Simulation summary

KNbS3 in R-3, No. 148 by DFT-HSE06 => theoretical minimum vertical band gap 2.126 eV
GaO in I4/mmm, No. 139 by MS2 => theoretical minimum vertical band gap 1.793 eV
TlMgInCl6 in P312 by B3PW91 => theoretical minimum vertical band gap 5.098 eV
B4P2AsSb in P-4m2, No. 115 by DFT-HSE06 => theoretical minimum vertical band gap 1.527 eV
Sr3Ag2Mg2P4 in P-3m1, No. 164, +2% biaxial strain in the (10-10) plane by DFT-PBEsol (remark: doubtful: the gap is so narrow that the bands may be crossed or inverted) => theoretical minimum vertical band gap 0.379 eV
BaSi2 in P4332 by evGW@r²SCAN (remark: doubtful) => theoretical minimum vertical band gap 0.330 eV [expt.: BaSi2 (Pnma): smallest direct gap 1.39 eV (film, 500 nm, 295 K, direct absorption edge from photocurrent spectrum)]
In2Ga3AsSb4 in Imm2, No. 44 by r²SCAN+SOC (remark: doubtful: the gap is so narrow that the bands may be crossed or inverted) => theoretical minimum vertical band gap 0.032 eV
Mg3BN3 in P4/mmm, No. 123, +2.4% uniaxial strain along [001] by DFT-PBEsol => theoretical minimum vertical band gap 0.559 eV